First-principles data

1. tetragonal Ga₄AlN₄As (I4̄m2): MACE-MPA-0 (machine-learned potential) (remark: doubtful: it relaxed to a cell whose proportions differ from the given one's by over 8%) lowest zone-center optical phonon frequency (negative if imaginary) 67.29 cm-1
2. monoclinic K₂Cd₃SnP₄ (Cm), (010) slab, film thickness 4.3 Å: HISS computed direct band gap 1.835 eV
3. trigonal Ba₅W₄O₁₅ (P3̄m1), (0001) slab: DFT (r2SCAN) (remark: on (0001), next to Ba and O) r2SCAN E_act for surface dissociation of H₂ (gas-phase initial state) 2.99 eV, dissociation barrier of adsorbed H₂ (r2SCAN) 3.06 eV, TS energy for H₂ bond scission calculated with the r2SCAN meta-GGA 2.99 eV
4. orthorhombic SrLa₃Ru (Cmmm): DFT (r2SCAN) unscreened Drude plasma energy 2.32 eV, minimum unscreened ħω_p over polarizations 2.17 eV, first (lowest) plasmon energy 9.52 eV, −Re(ε)/Im(ε) at a wavelength of 633 nm 0.07, solar absorptance of an opaque sample 43 %, fraction of daylight transmitted by a 10-nm-thick film 28 %
5. cubic ordered ZnSe₀.₇₅S₀.₂₅ (P4̄3m): r²SCANh E_f -0.93 eV/atom
6. orthorhombic MoGe₂: HSE06 + SOC carrier concentration n = p in the undoped material at 300 K 1.3e+20 cm⁻³, carrier concentration n = p in the undoped material at 600 K 1.6e+20 cm⁻³, carrier concentration n = p in the undoped material at 900 K 2.2e+20 cm⁻³
7. monoclinic ordered In₀.₁₂₅Ga₀.₈₇₅N (Cm): r²SCAN+rVV10 E_f -0.61 eV/atom
8. orthorhombic Sr₂HgNpS₅ (Cmc2₁): r²SCAN+rVV10 E_hull 16 meV/atom, cohesive energy per atom 4.54 eV/atom, crystal density 5.83 g/cc, formation enthalpy with spin-orbit coupling -1.775 eV/atom
9. tetragonal MgNbZn₆ (P4/mmm): DFT (r2SCAN) niobium 4d occupation number per atom 5.4, occupied Nb 4d band center relative to the Fermi level -1.76 eV, zinc 3d occupation number per atom 10, occupied Zn 3d band center relative to the Fermi level -7.39 eV
10. tetragonal Mg₃AsN (P4/mbm): hybrid DFT (HSE06) computed electronic band gap 2.25 eV
11. tetragonal Co₂Pt₄AuCu (P4mm), biaxially strained by -3% in the (110) plane: PET-OMat-S (machine-learned potential) E(ε) − E(0) 18.40 meV/atom, mean in-plane stress σ∥ (positive = tensile) -7.375 GPa
12. tetragonal MgGaAlS₄ (I4̄), electrons: r²SCAN + SOC thermoelectric power at 300 K and a carrier density of 1e+18 cm⁻³ -357 uV/K, thermoelectric power at 300 K and a carrier density of 1e+19 cm⁻³ -172 uV/K, thermoelectric power at 300 K and a carrier density of 1e+20 cm⁻³ -69 uV/K, thermoelectric power at 300 K and a carrier density of 1e+21 cm⁻³ -53 uV/K
13. tetragonal HgTaO₃ (P4̄n2): DFT (r2SCAN) magnetic moment per atom 0.00 Bohr magnetons per atom
14. orthorhombic Ir₂Cu₃Zn₃ (Pmmm), 193Ir Mössbauer spectrum: DFT (r2SCAN) Ir isomer shift relative to Ir metal -0.82 mm/s
15. monoclinic Bi₂TeO₅ (P2₁/c): hybrid DFT (HSE06) computed lowest direct bandgap 3.15 eV, computed band gap in the presence of spin-orbit coupling 2.88 eV, computed direct band gap with SOC 2.89 eV; vs measured: Bi2TeO5 (Aem2): band gap 3.21 eV
16. rhombohedral Sc₈C₃OS₄ (R3̄m): DFT (r2SCAN) average net Bader charge per Sc atom 1.74 e, average net Bader charge per C atom -2.21 e, average net Bader charge per O atom -1.52 e, average net Bader charge per S atom -1.44 e